Computed values

We ran DFT (r2SCAN) on orthorhombic SrInGa$_3$ in Cmcm and found that its Ga 4p electron count per atom (filled states) is 2.4 and its occupied Ga 4p band center relative to the Fermi level is -2.88 eV.
When tetragonal IrAgZn$_2$ in P4/mmm is calculated with DFT (r2SCAN), the EFG V$_{zz}$ (Ag) is 9.42 ×10²¹ V/m², the η$_Q$(Ag) is 0.00, the EFG V$_{zz}$ (Zn) is 6.52 ×10²¹ V/m², the η$_Q$(Zn) is 0.73, the magnitude of the Zn quadrupole coupling constant is 19.2 MHz and the maximum zinc nuclear quadrupole resonance (NQR) frequency is 5.32 MHz.
When P$_\text{As}$ (next to 1 Al and 3 Ga) in trigonal GaAl$_5$As$_3$Sb$_3$ in P3m1 (1/12 substitution) is calculated with SevenNet-l3i5 (machine-learned potential), the substitutional energy is -0.02 eV.
We ran r2SCAN+rVV10 on monoclinic Mg$_3$P$_2$O$_8$ (011) with a fcc copper (111) overlayer and found that its shortest film–substrate distance is 2.13 Å and its interface dipole Δ is 0.0946 eV.
We ran r2SCAN+rVV10 on calcium (111) deposited on yttrium oxyfluoride (0001) (rhombohedral oxyfluoride type) (remark: this method failed its lab check) and found that its ideal work of separation (W$_{sep}$) is 0.69 J m-2, its work of adhesion (limited to the metal's work of cohesion) is 0.69 J m-2 and its wetting angle is 77 °.
We ran DFT-PBEsol on monoclinic In$_2$O$_3$ (indium(III) oxide) in C2/m (remark: doubtful) and found that its low-frequency dielectric constant is 23.3.
When V$_\text{Zn}^{×}$ in tetragonal BaZnAl$_3$ in I4mm (supercell size: 45 atoms, reference: pure elements) is calculated with DFT (r2SCAN), the formation enthalpy is 1.48 eV.
We ran DFT (r2SCAN) on RhPd4In5 in P4/mmm and found that its imaginary part of the interband dielectric function at 0.5 eV is 59, its imaginary part of the interband dielectric function at 0.75 eV is 23, its imaginary part of the interband dielectric function at 1 eV is 12, its imaginary part of the interband dielectric function at 1.25 eV is 5.7, its imaginary part of the interband dielectric function at 1.5 eV is 4.6 and its imaginary part of the interband dielectric function at 2 eV is 5.9.
We ran PET-MAD-S 1.6 (machine-learned potential) on tetragonal Ba$_3$PdO$_4$ in I4/mmm and found that its bulk modulus B$_0$ is 89 GPa.
When trigonal Ba$_3$Ga$_2$SnO$_8$ in P$\bar{3}$m1 is calculated with DFT (r2SCAN), the electronic band gap at the r2SCAN level without SOC is 3.00 eV.
When P63/mmc Al5C3N(0001) on Cmc21 Ge2ON2(100) is calculated with r2SCAN+rVV10, the separation work is 1.57 J m-2, the shortest film–substrate distance is 1.76 Å and the interface dipole Δ is -3.73 eV.
When tetragonal TaNbW$_6$ in P4/mmm is calculated with DFT (r2SCAN), the 11 component of the elastic stiffness tensor in Voigt notation is 449 GPa, the 12 component of the elastic stiffness tensor in Voigt notation is 226 GPa, the 13 component of the elastic stiffness tensor in Voigt notation is 185 GPa, the 33 component of the elastic stiffness tensor in Voigt notation is 492 GPa, the 44 component of the elastic stiffness tensor in Voigt notation is 113 GPa and the 66 component of the elastic stiffness tensor in Voigt notation is 152 GPa.
When monoclinic RbNpO$_4$ in P2$_1$/c is calculated with DFT (r2SCAN), the energy above the hull (EAH) is 26 meV atom⁻¹, the cohesive energy is 5.36 eV per atom, the volumetric mass density is 6.14 g/cm3 and the formation energy with SOC is -2.662 eV per atom.
We ran MS-PBEl on Cs2UBr6 in Fm-3m (remark: doubtful: it includes the strain energy of another functional's geometry) and found that its E$_{form}$ is -1.59 eV per atom.
We ran DFT (r2SCAN) on TiTe in P-6m2 and found that its perceptual lightness L* is 72, its CIE a* is 3, its CIELAB yellow-blue coordinate b* is 0.00 and its C*$_{ab}$ is 3.
When VMoIrSi in F-43m is calculated with DFT (r2SCAN), the reflectance at 450 nm is 60 %, the reflectance at 550 nm is 63 %, the reflectance at 633 nm is 60 % and the reflectance at 650 nm is 59 %.
When HfPtCu in I4mm is calculated with DFT (r2SCAN), the N(E$_F$) including spin-orbit coupling is 0.33 per eV per atom and the cohesion energy calculated with SO coupling is 5.80 eV per atom.
We ran DFT (r2SCAN) on trigonal Sr$_6$Rh$_2$Au in P$\bar{3}$1m and found that its cell volume per atom is 37.9 Å3/atom.
When the Y 3d5/2 XPS peak of orthorhombic YVO$_3$ is calculated with r2SCAN+U, the binding energy with respect to the top of the valence band is 157.37 eV.
When RbOH in Cmc21 is calculated with DFT (r2SCAN), the calculated E$_g$ of the non-polar reference phase is 3.81 eV.
We ran r2SCAN+rVV10 on the (011) surface of NaMgBO3 in C2/c and found that its surface energy is 1.08 J m-2.
When monoclinic CrAu$_5$ in C2/m is calculated with DFT (r2SCAN), the DOS(E$_F$) is 0.29 per eV per atom.
We ran DFT (r2SCAN) on cubic MnRuIrAl in F$\bar{4}$3m and found that its G is 136 GPa, its Young's modulus is 342 GPa, its Poisson's ratio ν is 0.25, its volumetric mass density is 11.6 g/cm3, its inverse volume compressibility is 230 GPa and its universal elastic anisotropy (A$_U$) is 0.23.
We ran DFT (r2SCAN) on BaPd6As2 in P4/mmm and found that its imaginary part of the interband dielectric function at 3 eV is 8.1 and its imaginary part of the interband dielectric function at 5 eV is 4.5.
When trigonal BiSiTe$_3$ in P$\bar{3}$1m (300 K) is calculated with r2SCAN+rVV10, the phonon thermal conductivity is 2.3 W/(m K), the k$_L$ (no isotope scattering) is 2.3 W/(m K), the lattice thermal conductivity at a grain size of 100 nm is 1.4 W/(m K), the lattice heat diffusivity is 2.0 mm²/s, the heat capacity at constant volume (C$_v$) is 1.16 MJ/(m³ K) and the anharmonic phonon linewidth as a percentage of phonon frequency (weighted by heat capacity) is 1.3. When BiSiTe3 (R-3) is measured, the thermal conductivity is 0.84 W/(m K) (single crystal, 320 K, less the electrons' part).
When La3PBr3 in I4132 is calculated with DFT (r2SCAN), the bulk modulus B$_0$ is 35 GPa.
When monoclinic SrO$_2$ (strontium peroxide) in C2/c is calculated with DFT (r2SCAN), the √⟨u_a²⟩ of Sr at 298 K is 0.085 Å, the u$_{rms}$(Sr) along b at 298 K is 0.088 Å, the Sr c-axis RMS displacement at 298 K is 0.085 Å, the √⟨u_a²⟩ of O at 298 K is 0.105 Å, the u$_{rms}$(O) along b at 298 K is 0.108 Å and the O c-axis RMS displacement at 298 K is 0.092 Å.
We ran DFT (r2SCAN) on Mg$_3$B$_7$O$_{13}$F boracite and found that its ⟨q$_{Bader}$⟩(Mg) is 1.78 e, its ⟨q$_{Bader}$⟩(B) is 2.44 e, its ⟨q$_{Bader}$⟩(O) is -1.65 e and its ⟨q$_{Bader}$⟩(F) is -0.92 e.
When hexagonal Mg$_4$Rh$_2$SnGe in P$\bar{6}$m2 is calculated with DFT (r2SCAN), the wavelength of the reflectance dip is 390 nm and the reflectivity at the dip is 35 %.
When hexagonal PmCl$_3$ (promethium(III) chloride) in P6$_3$/mmc is calculated with r2SCAN+rVV10 (remark: 4f levels left out), the energy above the hull (EAH) is 195 meV atom⁻¹ and the volumetric mass density is 3.22 g/cm3. In experiments on PmCl3 (hexagonal, P63/m), the density is 4.19 g/cm³ (298 K, X-ray density).
When orthorhombic BiSc$_6$S$_4$ in Cmcm is calculated with DFT (r2SCAN), the ⟨q$_{Bader}$⟩(Bi) is -1.83 e, the ⟨q$_{Bader}$⟩(Sc) is 1.44 e and the ⟨q$_{Bader}$⟩(S) is -1.70 e.
When K on α-Ga2O3(0001) is calculated with r2SCAN with HSE06 band edges (remark: this method failed its lab check), the Schottky barrier height for electrons is -0.39 eV and the Schottky barrier height for holes is 5.01 eV.